scandium selenide ScSe (P6$_3$/mmc), keeping the ScTe lattice by DFT-r2SCAN => Debye temperature (elastic) 272.8 K
copper magnesium gallium sulfide CuMg$_2$GaS$_4$ (Pc) by r²SCAN+rVV10 => mean atomic volume 20.4 Å3/atom
B$_6$O (R$\bar{3}$m), uniaxial strain ∥ [0001]: -1.5% by DFT (LDA) => theoretical min. direct gap 1.949 eV
LiGaSiO$_4$ (I2$_1$2$_1$2$_1$) by DFT-r2SCAN => volumetric mass density 3.79 g/cm³, E$_{compound}$ − E$_{competing}$ phases 46 meV per atom, cohesion energy 5.47 eV/atom
BaAgGe (P-6m2) by DFT-r2SCAN => volumetric mass density 6.08 g/cm³, E$_{compound}$ − E$_{competing}$ phases 67 meV per atom, cohesion energy 3.37 eV/atom, total density of states (TDOS) at E$_F$ 0.85 per eV per atom
delafossite CuGaO$_2$ (R$\bar{3}$m), 2.5 GPa by DFT-PBEsol => wavenumber of the lowest-lying optical phonon at the Brillouin zone centre (negative if imaginary) 126.0 1/cm, lattice thermal conductivity perpendicular to the c axis at room temperature 24.23 W/(m K)
Zn$_2$STe (R3m), uniaxial strain ∥ [0001]: -0.5% by PBE+U => electron effective mass 0.14 m_e
LiSbO$_2$ (C2/c) by r²SCAN, of the electrons alone => refractive index 1.986, birefringence 0.107
BaMg4Cd4 (I4/mmm) by r²SCAN+rVV10 => total magnetic moment per atom 0.00 μ_B/atom
Sr3Fe2O5Cl2 (I4/mmm), double counting: following, kelvin: 600 by PBEsol+DMFT at 600 K => magnetic-ion share of the DMFT DOS at the gap edge where that share is smaller (0 if gapless or if a wide band sets the gap) 54 %
Tm2In (P63/mmc), compare: mixture by DFT-PBEsol (remark: 4f levels left out) => V$_0$ (PBEsol) 25.81 Å3/atom, PBEsol formation energy -0.386 eV/atom [experiment: volume = 26.58 Å³/atom (diffraction)]
cesium indium chloride Cs$_2$InCl$_5$ (P4/mmm) by QSGW with the vertex => QP energy gap at the vertex-corrected QSGW level 6.35 eV, minimum direct band gap from QSGW with vertex corrections 6.35 eV
Si2O3(SO4) (P41212) by DFT-HSE06 => mean atomic volume 15.1 Å3/atom
In$_2$PBr (Pmn2$_1$), ultrathin sheet, 2L by PET-OMat-S+D3(BJ) (machine-learned potential) => cleavage energy 0.22 J m-2
BiSbSeTe$_2$, ultrathin sheet, bilayer, 180° twist, Te on top of Sb by DFT (LDA) => theoretical min. direct gap 0.595 eV
potassium lithium cobalt fluoride K$_2$LiCoF$_6$ (Fm$\bar{3}$m) by r²SCAN+U => ΔH$_f$ -2.81 eV/atom
AgGaSiTe$_4$ (I$\bar{4}$) by DFT-HSE06 => theoretical VBM–CBM gap 0.88 eV
WMoPt$_2$ intermetallic (Pmm2) by DFT-r2SCAN => bulk modulus B$_0$ 310 GPa
Sb$_3$AsO$_6$ (P$\bar{1}$) by DFT-HSE06 => theoretical smallest direct band-gap energy E$_g$,dir 4.11 eV
AlBN$_2$ (R3m), uniaxial strain ∥ [0001]: +0.5% by DFT-PBEsol => theoretical min. direct gap 3.792 eV
vanadium telluride VTe$_2$ (C2/m) by DFT-r2SCAN => ΔH$_f$ -0.45 eV/atom
LiGeBr$_3$ (Pnma) by DD-r²SCANH with spin-orbit coupling => excess of the smallest direct bandgap over the fundamental bandgap at the DD-r2SCANH level 0.13 eV
marcasite FeS$_2$ (Pnnm), uniaxial strain ∥ [001]: -1.5% by DFT (LDA) => theoretical VBM–CBM gap 0.76 eV
rock-salt KCl (Fm-3m), at 2 GPa by PBE0@PBE => theoretical VBM–CBM gap 7.66 eV [experiment: KCl (rock salt, Fm-3m) at ambient pressure: band gap = 8.7 eV (mostly low-temperature values)]
LaAcCl6 (P-3) by DFT-HSE06 => theoretical smallest direct band-gap energy E$_g$,dir 5.99 eV
lithium carbide LiC (Immm), +0.8% (001) biaxial strain by PET-OMAD-S+D3(BJ) (machine-learned potential) => mean atomic volume 11.0 Å3/atom [experiment: unstrained LiC (Immm): volume = 11.99 Å³/atom (diffraction)]
gallium fluoride GaF$_3$ (R$\bar{3}$c) by GLLB-SC => electron effective mass 0.57 m_e
beta-brass (CuZn) (Pm$\bar{3}$m) by DFT-PBEsol => unit-cell edge length a 2.906 Å, volumetric mass density 8.722 g/cm³, mean nearest-neighbour (NN) spacing 2.517 Å [experiment: a = 2.954 Å (β, CsCl type), density = 8.32 g/cm³ (zhanghengite, calculated from X-ray cell)]
tantalum nitride TaN (I4$_1$md) by DFT-PBE => mean atomic volume 10.9 Å3/atom [experiment: TaN (P6/mmm): volume = 11.28 Å³/atom (diffraction)]
francium uranium niobium oxide FrUNbO$_6$ (P4$_1$) by DFT-r2SCAN => volumetric mass density 6.72 g/cm³, E$_{compound}$ − E$_{competing}$ phases 12 meV per atom
thorium protactinium antimonide Th$_3$Pa$_2$Sb$_4$ (P6$_3$/mcm) by r²SCAN+rVV10 => ΔH$_f$ -0.83 eV/atom
calcium lead oxide CaPb$_2$O$_3$ (Immm) by DFT-r2SCAN => ΔH$_f$ -1.74 eV/atom